First-principles data

| Formula | Space group | System | Method | Result | experiment |
|---|---|---|---|---|---|
| rhombohedral Co$_3$PtGeSi$_3$ | R3, No. 146 | - | PET-OMat-S (machine-learned potential) | lowest zone-center optical phonon frequency (negative if imaginary) 91.00 1/cm | - |
| orthorhombic Ba$_3$CaSe$_4$ | Cmmm, No. 65 | - | HSE06 | high-frequency dielectric constant 4.80; optical index n 2.19; refractive index anisotropy (Δn) 0.005; below-gap reflectance 0.139; high-frequency polarizability α$_∞$ 35.8 Å³ per formula unit | - |
| Sb$_2$Te (0001)/triclinic HfZrO$_4$ (001) [baddeleyite (001)] stack | - | - | r2SCAN+rVV10 | shortest nearest-neighbour distance across the interface 2.84 Å; interface dipole Δ -0.380 eV | - |
| trigonal Ba$_5$Ta$_4$O$_{15}$ | P$\bar{3}$m1, No. 164 | - | r²SCAN | binding energy per atom relative to free atoms 6.84 eV per atom | - |
| tetragonal NbPd$_9$Sn$_2$ | P4/mmm, No. 123 | - | r²SCAN | interband imaginary permittivity ε″ at 3 eV 17; interband imaginary permittivity ε″ at 5 eV 6.4 | - |
| tetragonal V$_2$Pt$_9$Al | P4/mmm, No. 123 | - | r²SCAN | plasma frequency 3.54 eV; Fermi velocity v$_F$ (rms) 3.62 ×10⁵ m/s; bulk resistivity × electron mean free path 15.6 ×10⁻¹⁶ Ω m²; smallest principal plasma frequency 2.43 eV; largest principal value of ω$_p$ 3.98 eV; resistivity–mean free path product along the best axis 12.6 ×10⁻¹⁶ Ω m² | - |
| rhombohedral Y$_4$In$_3$ | R$\bar{3}$, No. 148 | - | r²SCAN | magnetization M 0.0 Bohr magnetons per atom | - |
| goslarite (ZnSO$_4$·7H$_2$O) | - | - | rVV10 | volume 9 Å³/atom | - |
| hexagonal MnRhAs | P$\bar{6}$2m, No. 189 | - | r²SCAN | vibrational contribution to the free energy at 50 K 29 meV/atom; vibrational contribution to the free energy at 100 K 25 meV/atom; vibrational contribution to the free energy at 200 K 5 meV/atom; vibrational contribution to the free energy at 298 K -26 meV/atom; vibrational contribution to the free energy at 600 K -164 meV/atom; vibrational contribution to the free energy at 1000 K -406 meV/atom | - |
| rhombohedral Bi$_2$S$_2$Se | R$\bar{3}$m, No. 166 | - | rVV10 | lowest zone-center optical phonon frequency (negative if imaginary) 41.48 1/cm; κ$_l$,avg (300 K) 2.210 W m-1 K-1; κ$_{lat}$ ⊥ c at 300 K 2.849 W m-1 K-1; c-axis phonon thermal conductivity κ$_{ph}$ at T = 300 K 0.933 W m-1 K-1; average lattice thermal conductivity of the isotopically pure crystal at 300 K 2.217 W m-1 K-1 | Bi2S2Se (Pnma): thermal conductivity = 0.72 W/(m K) (polycrystal, 98% dense, 295 K, less the electrons' part, laser flash), thermal conductivity = 0.87 W/(m K) (polycrystal, 99% dense, 295 K, less the electrons' part, laser flash) |
| trigonal ordered Ba$_{0.5}$Ca$_{0.5}$AgAs | P$\bar{3}$m1, No. 164 | (11$\bar{2}$0)-plane biaxial strain: +2% | r²SCAN | lowest zone-center optical phonon frequency (negative if imaginary) 44.91 1/cm | - |
| orthorhombic ordered In$_{0.5}$Ga$_{0.5}$As$_{0.75}$Sb$_{0.25}$ | Amm2, No. 38 | at the lattice parameters of In$_2$Ga$_2$P$_3$Sb | PET-MAD-S 1.6 (machine-learned potential) | lowest zone-center optical phonon frequency (negative if imaginary) 31.30 1/cm | - |